First-principles data

crystal  space group  case  functional  volume [A^3/atom]  experiment
Hf2IrSi2  C2/m  at 2 GPa  r2SCAN  16.2  -
Hf2AuAl  P4/mmm  -  r2SCAN  18.8  -
TaSn2  Fddd  -  r2SCAN  22.3  volume = 22.04 Å³/atom (diffraction)
Ca₂PdPt₃Sb₄  No. 115  -  r2SCAN  22.7  -
half-Heusler TiIrAs  -  -  vdW-DF-C09  17.1  -
CS₁₄  No. 166  under 6 GPa pressure  r2SCAN+D3(BJ)-ATM  20.1  CS14 (R-3m) at ambient pressure: volume = 25.30 Å³/atom (diffraction)
NbRu₃  No. 194  -  r2SCAN  14.5  -
NbWMo  No. 12  under 8 GPa pressure  r2SCAN  16.0  -